Computed values

DFT-PBEsol gives tetragonal Cu4ZrS4 (I-42m, #121) an elastic constant C13 of 68.14 GPa, an elastic constant C33 of 120.5 GPa, an elastic constant C44 of 34.25 GPa, a Poisson's ratio (Voigt–Reuss–Hill average) of 0.315, a polycrystalline P-wave velocity of 5.284 km s⁻¹ and a polycrystalline transverse sound velocity of 2.744 km s⁻¹.
DFT-HSE06 predicts that orthorhombic AgTi (Cmme, #67) (on the lattice of MgTi) has a density of states within about 0.2 eV of the Fermi energy of 0.591 states/eV per atom and an average vF of 3.262 10⁵ m/s.
WC gives monoclinic Ca2CrSbO6 (C2/m, #12) (spins parallel) a net magnetic moment μ of 0.30 μB per atom. In experiments on Ca2CrSbO6 (P21/c), the saturation moment per atom is 0.236 μB (powder, 5 K, magnetometry).
DFT-r2SCAN gives monoclinic Sr2ZnPoO6 (C2/m, #12) an electron effective mass along b of 0.41 mₑ, an effective electron mass at 6° to the a* axis of 0.50 mₑ and a me* (6° from [001]) of 0.57 mₑ.
DFT-r2SCAN predicts that orthorhombic BaAcGa3O7 (Cmm2, #35) has an average Bader volume per Ba atom of 24.1 Å^3, an average Bader volume per Ga atom of 9.1 Å^3, an average Bader volume per Ac atom of 22.2 Å^3 and an average Bader volume per O atom of 16.0 Å^3.
DFT-r2SCAN gives hexagonal Ta5N6 (P6_3/mcm, #193) (at 600 K) (remark: metallic, and in good metals electrons carry most of the heat; by r2SCAN, their part is 5.3 W/(m K) at 300 K; the lattice part leaves out scattering by electrons, so may be too high) a phonon thermal conductivity along the a axis of 5.1 W/(m·K), a κph ∥ b of 5.1 W/(m·K) and a κ_lat (c axis) of 3.8 W/(m·K).
the study of adsorption in HSE06 (starting from r2SCAN+rVV10's structures) predicts that the (100) surface of AuSbTe (C2/m) has a hybrid-DFT (HSE06) adsorption energy for *H of 0.25 eV.
r2SCAN+rVV10 predicts that NpTe2I2 (C2/m) has a largest local spin moment inside an integration sphere of 3.57 μB.
DFT-HSE06 gives K_i in beta-potassium carbonate (remark: further charges may be stable) a donor level (0/+) above Ev of 5.08 eV and a donor level (0/+) below Ec of 0.71 eV.
DFT-r2SCAN predicts that hexagonal CaTl2As2 (P6_3/mmc, #194) has a cell parameter a of 4.287 Å, a cell parameter along the c axis of 17.92 Å, a volumetric mass density of 6.972 g/cc and an average distance from each atom to its closest neighbor of 2.834 Å.
r2SCAN+rVV10 gives monoclinic YIn2SnSe4 (P2/m, #10) an ε2 at 0.5 eV excluding the intraband (Drude) term of 14, an ε2 at 0.75 eV excluding the intraband (Drude) term of 13, an ε2 at 1 eV excluding the intraband (Drude) term of 9.2, an ε2 at 1.25 eV excluding the intraband (Drude) term of 4.6, an ε2 at 1.5 eV excluding the intraband (Drude) term of 3.9 and an ε2 at 2 eV excluding the intraband (Drude) term of 7.9.
DFT-r2SCAN predicts that rhombohedral ScTaC2 (R-3m, #166) has an EFG Vzz (Sc) of 0.39 ×10²¹ V/m², a Sc quadrupolar asymmetry parameter ηQ of 0.00, a modulus of the scandium nuclear quadrupole coupling e²Qq/h of 2.05 MHz, a highest-frequency Sc NQR line of 0.440 MHz, an EFG Vzz (Ta) of -7.07 ×10²¹ V/m² and a Ta quadrupolar asymmetry parameter ηQ of 0.00.
DFT-PBEsol predicts that tetragonal Fe6Ga2C (P4/mmm, #123) has a lowest optical-branch frequency at the BZ center (negative for an imaginary mode) of 141.6 1/cm.
DFT-r2SCAN predicts that tetragonal Zr2NbIr (P4/mmm, #123) has an ε2 at 3 eV excluding the intraband (Drude) term of 16 and an ε2 at 5 eV excluding the intraband (Drude) term of 12.
DFT-r2SCAN predicts that orthorhombic Li2PbCdF8 (Cmmm, #65) has a ΔEf of -2.53 eV per atom.
DFT-r2SCAN gives tetragonal Y2TiIr4Si3 (P-4m2, #115) (remark: metallic, and in good metals electrons carry most of the heat) a bulk modulus divided by modulus of rigidity of 2.80, a longitudinal sound velocity vL of 5.11 km s⁻¹, a vt of 2.51 km s⁻¹, an average sound velocity of 2.82 km s⁻¹, a θ_Debye of 326 K and a minimum phonon thermal conductivity of 0.85 W/(m·K).